YPdSn (Pnma), neutral Y vacancy, Y-rich
functional: r²SCAN
ΔE$_{f}$ without atomic relaxation: 3.70 eV
ΔM$_{net}$: 0.0 μ_B

tetragonal Al2 Co1 Ni1 (P4/mmm)
functional: r2SCAN, from the Fermi surface
direction-averaged plasma frequency: 6.12 eV

MgZnGa14 (Cmmm)
functional: r²SCAN
energy width ΔE of the hyperbolic window: 0.00 eV
⟨ε$_{2}$^inter⟩ (800–2500 nm): 112

Pm-3m ScRh3(100) on P4/nmm PrSF(001)
functional: r2SCAN+rVV10 with HSE06 band edges
remark: this method failed a lab check: a barrier's change between two metals on one substrate; 4f levels left out
n-type Schottky barrier height: -0.11 eV
p-type Schottky barrier height: 2.19 eV

AuAg2In (I4/mmm)
functional: AM05
density of states within about 0.2 eV of the Fermi energy: 0.291 states/eV per atom
Fermi-surface average of v$_{F}$: 11.40 10⁵ m/s

Ag2AlBS4 (I-4), Ag vacancy, site 2c at 0 0.5 0.25, in the growth that favours it most
functional: r2SCAN with HSE06 band edges
defect formation energy at the valence band maximum (q = 0): 1.26 eV
defect formation energy at the valence band maximum (q = -1): 1.44 eV

beta-InSe, holes
functional: HSE06 + SOC
thermoelectric power at 300 K and a carrier density of 1e+18 cm⁻³: 426 μV K⁻¹
thermoelectric power at 300 K and a carrier density of 1e+19 cm⁻³: 234 μV K⁻¹
thermoelectric power at 300 K and a carrier density of 1e+20 cm⁻³: 81 μV K⁻¹

szomolnokite (FeSO4·H2O) (C2/c)
functional: r2SCAN+U
V/N: 10.2 Å³/atom
expt.: volume 10.12 Å³/atom (193 K, diffraction)

cubic Nb1 O6 Ra2 Y1 (Fm$\bar{3}$m)
functional: r2SCAN shifted to the HSE06 gap
photon energy at which the direct absorption coefficient reaches 10 μm⁻¹: 4.89 eV
absorption coefficient at 589 nm from direct transitions: 0.00 per μm
theoretical maximum power conversion efficiency of a 0.5 μm thick solar cell from direct absorption: 0.0 %

rhombohedral Ag2 Al1 Cs1 F6 (R$\bar{3}$)
functional: r²SCAN
principal EFG component V$_{zz}$ at the Cs site: 5.81 ×10²¹ V/m²
quadrupole asymmetry parameter for cesium: 0.00
magnitude of C$_{Q}$(Cs): 0.482 MHz
max. NQR freq. (Cs): 0.103 MHz
principal EFG component V$_{zz}$ at the Ag site: 4.30 ×10²¹ V/m²
quadrupole asymmetry parameter for silver: 0.00

hexagonal GeO$_{2}$, aluminum–aluminum complex (Al$_\text{Ge}$–Al$_\text{Ge}$)
functional: HSE
remark: the host may rearrange around Al_Ge–Al_Ge(+1); a lower state of Al_Ge–Al_Ge(+1) may be missing; shallow levels aren't counted
maximum stable defect charge q: 1 e

hexagonal P1 Sb2 Zr6 (P$\bar{6}$2m), 121Sb Mössbauer spectrum
functional: r²SCAN
Sb isomer shift relative to InSb: 2.26 mm/s
Sb quadrupole coupling constant: -0.69 mm/s
principal EFG component V$_{zz}$ at the Sb site: 1.58 ×10²¹ V/m²
quadrupole asymmetry parameter for antimony: 0.00

orthorhombic O6 Pd3 Sr1 (Cmmm)
functional: r²SCAN
bulk modulus: 178 GPa

monoclinic Cm$_{2}$SeCl$_{4}$ (C2/c)
functional: r2SCAN+rVV10
VB1–VB2 splitting in the spin channel of the VBM: 0.01 eV

CoSn4 (P3121)
functional: r²SCAN
mean Co Bader volume: 15.0 Å³
mean Sn Bader volume: 24.0 Å³

orthorhombic As1 Ba1 Cs1 (Pnma)
functional: r2SCAN+rVV10
m$_{e}$*: 0.54 m₀

GeTe (Pnma), (100) surface
functional: r2SCAN+rVV10
specific surface energy: 0.23 J/m^2

Hf3VS8 (C2/m)
functional: r2SCAN+rVV10
V–S nearest-neighbor distance: 2.42 angstrom
Hf–S nearest-neighbor distance: 2.52 angstrom

cubic Ba2 Hf1 O6 Rh1 (Fm$\bar{3}$m)
functional: r²SCAN
unscreened free-carrier plasma energy ħω_p: 1.76 eV
energy of the lowest-lying plasmon: 0.83 eV
transparency window width above the plasmon energy: 1.00 eV
solar absorptance of an opaque sample: 81 %
light transmittance τ$_{v}$ of a 10 nm layer: 82 %
⟨ε$_{2}$^inter⟩ (800–2500 nm): 0.17

orthorhombic Cu1 Ho2 K1 Se4 (Cmcm)
functional: HSE
remark: 4f levels left out
calculated minimum vertical gap between the valence and conduction bands: 1.94 eV
calculated band gap with SOC: 1.69 eV

orthorhombic Ta1 W3 (Immm)
functional: rev-vdW-DF2
density of states within about 0.2 eV of the Fermi energy: 0.373 states/eV per atom
Fermi-surface average of v$_{F}$: 7.788 10⁵ m/s

Ca2AlNbO6 (P21/c)
functional: r²SCAN
one-dimensional r.m.s. amplitude of vibration of calcium atoms at 0 K: 0.048 angstrom
one-dimensional r.m.s. amplitude of vibration of aluminum atoms at 0 K: 0.042 angstrom
one-dimensional r.m.s. amplitude of vibration of niobium atoms at 0 K: 0.030 angstrom
one-dimensional r.m.s. amplitude of vibration of oxygen atoms at 0 K: 0.055 angstrom

monoclinic Mg1 Sc5 Se6 (C2/m)
functional: r²SCAN
E$_{form}$: -1.73 eV per atom

monoclinic Bi2 K1 Li2 Rb3 (Pm)
functional: r²SCAN
m$_{e}$*: 0.14 m₀

monoclinic Nb2 Ni1 Se4 (C2/m)
functional: r²SCAN
number of 3d electrons per nickel atom in filled states: 8.6
barycentre of the filled part of the Ni 3d band referenced to the Fermi energy: -2.50 eV
number of 4d electrons per niobium atom in filled states: 4.2
barycentre of the filled part of the Nb 4d band referenced to the Fermi energy: -2.72 eV
number of 4p electrons per selenium atom in filled states: 4.4
barycentre of the filled part of the Se 4p band referenced to the Fermi energy: -3.79 eV

CaPdZnGe2 (I-4m2)
functional: r²SCAN
reflectance at 450 nm: 46 %
reflectance at 550 nm: 41 %
reflectance at 633 nm: 44 %
reflectance at 650 nm: 43 %

monoclinic I4 Li1 Pu1 (P2/m)
functional: HSE
calculated E$_{g}$ (monolayer): 2.83 eV

PbZr$_{x}$Hf$_{1-x}$O$_{3}$ (x = 0.25)/Sr$_{x}$Pb$_{1-x}$SnO$_{3}$ (x = 0.5) heterostructure (substrate: Sr$_{0.5}$Pb$_{0.5}$SnO$_{3}$(001))
functional: a dielectric-dependent hybrid + SOC
remark: this method failed a lab check: barrier for electrons
band offset CBM(Sr$_{0.5}$Pb$_{0.5}$SnO$_{3}$) − CBM(PbZr$_{0.25}$Hf$_{0.75}$O$_{3}$): -0.566 eV

monoclinic Br16 Ca3 Pb5 (Cm)
functional: r2SCAN+rVV10
number of 6s electrons per lead atom in filled states: 2.0
occupied Pb 6s band centre relative to the VBM: -6.31 eV
number of 6p electrons per lead atom in filled states: 1.4
number of 4p electrons per bromine atom in filled states: 5.5
occupied Br 4p band centre relative to the VBM: -1.62 eV

orthorhombic Bi2 Cs3 Ga1 (Ibam)
functional: r2SCAN+rVV10
number of 5p electrons per cesium atom in filled states: 6.0
occupied Cs 5p band centre relative to the VBM: -9.87 eV
number of 4s electrons per gallium atom in filled states: 1.2
occupied Ga 4s band centre relative to the VBM: -5.64 eV
number of 4p electrons per gallium atom in filled states: 2.0
number of 6s electrons per bismuth atom in filled states: 1.7

rhombohedral Cs1 H3 Mg1 (R$\bar{3}$m), lithium interstitial
functional: r2SCAN with HSE06 band edges
remark: further charges may be stable
number of unpaired spins in charge state +1: 0.00
number of unpaired spins in charge state 0: 1

non-crystalline Ge-Sb-Se-S (29 at.% Sb, 26 at.% Se and 8 at.% S, balance Ge)
functional: r2SCAN with HSE06's shift
remark: a learned potential made the glass; this method failed a lab check: Tauc gap, between like materials
calculated E$_{g}$ (Tauc): 0.512 eV